Simulation summary

Crystal, Space group, System, Method, Remark, Computed band-gap energy [eV], experiment
Al5P4As, "I-4m2, no. 119", -, hybrid DFT (HSE06), -, 2.20, -
(100)-oriented EuIr2Si2 surface, "I4/mmm, no. 139", 4.1 Å film, hybrid DFT (HSE06), -, 0.00, "bulk EuIr2Si2 (I4/mmm): band gap = 0 eV (a metal, no gap)"
YAu2Te3, "C2/m, no. 12", -, hybrid DFT (HSE06), -, 0.00, -
ScHfAl, "P4/nmm, no. 129", -, HSEsol+SOC, -, 0.00, -
Ti2CuZn3, "Pmm2, no. 25", -, DFT (r2SCAN), -, 0.00, -
CrRuSb6, "C2/m, no. 12", -, hybrid DFT (HSE06), -, 0.00, -
Ba3SiO5, "I4/mcm, no. 140", -, hybrid DFT (HSE06), -, 5.01, -
CdHgZn2S4, "R3m, no. 160", -1.5% uniaxial strain along [11-20], hybrid DFT (HSE06), -, 1.61, -
TiWCu2Rh2, "Imm2, no. 44", -, DFT (r2SCAN), -, 0.00, -
RaHf(AsO4)2, C2/m, -, hybrid DFT (HSE06), -, 6.03, -
γ-CuBr, -, -, HSE06+D3, -, 2.22, band gap = 2.99 eV (zincblende)
InSbSe, "Pm, no. 6", -, hybrid DFT (HSE06), -, 1.36, -
ZrO2, Pca21, +1% biaxial strain in the (010) plane, rVV10, -, 3.84, unstrained ZrO2 (P21/c): band gap = 5.5 eV
Au5Ag, P-62m, +2.25% shear strain between [0001] and [11-20], hybrid DFT (HSE06), -, 0.00, -
Au14InSb, "Amm2, no. 38", -, DFT (r2SCAN), -, 0.00, -
tavorite-type LiCo(SO4)F, -, -, hybrid DFT (HSE06), -, 4.95, -
Ba3In2O6, "I4/mmm, no. 139", -, hybrid DFT (HSE06), -, 2.12, "band gap = 2.8 eV (tetragonal, powder)"
Li4CuBr5, R3m, -, hybrid DFT (HSE06), -, 3.37, -
AlI3, P21/c, -, HSE06+D3, -, 3.95, -
Cu2HgSiTe3Se, "Cm, no. 8", -, hybrid DFT (HSE06), -, 0.71, -
In3Al4P4As3, R3m, -, B3LYP, -, 2.03, -
Pt5Te4, "P21/c, no. 14", -, hybrid DFT (HSE06), -, 0.00, -
Si3GeSn2, "I-4m2, no. 119", +2% biaxial strain in the (001) plane, B3LYP, -, 0.88, -
CrSbF6, "R-3, no. 148", -, DFT (r2SCAN), doubtful: it relaxed to a cell whose proportions differ from the given one's by over 8%, 2.72, -